{"formula": "monoclinic sulfur(IV) oxide", "sg": "No. 4", "case": "under 1.5 GPa", "xc": "HSE06+D3", "lattice constant a [Å]": 3.882, "lattice constant b [Å]": 4.258, "lattice constant c [Å]": 6.206, "density [g/cm³]": 2.122, "mean distance to the nearest neighbour [Å]": 1.423, "shortest distance from O to its first shell of neighbours [Å]": 1.423, "measured": "SO2 (phase not stated) at ambient pressure: density = 1.9 g/cm³"}
{"formula": "trigonal Ga5AlN5As", "sg": "No. 156", "xc": "DFT-r2SCAN", "lattice constant a [Å]": 3.288, "lattice constant c [Å]": 16.46, "density [g/cm³]": 5.609, "mean distance to the nearest neighbour [Å]": 1.974}
{"formula": "orthorhombic ordered Mg1.5Zn0.5Au", "sg": "No. 65", "case": "-1% [010] uniaxial strain", "xc": "DFT-r2SCAN", "lattice constant a [Å]": 4.475, "lattice constant b [Å]": 13.38, "lattice constant c [Å]": 3.455, "density [g/cm³]": 8.546, "mean distance to the nearest neighbour [Å]": 2.798, "shortest distance from Au to its first shell of neighbours [Å]": 2.767}
{"formula": "tetragonal BaMn2P2", "sg": "No. 139", "xc": "optB86b-vdW", "lattice constant a [Å]": 3.772, "lattice constant c [Å]": 12.738, "measured": "a = 4.037, c = 13.061 Å"}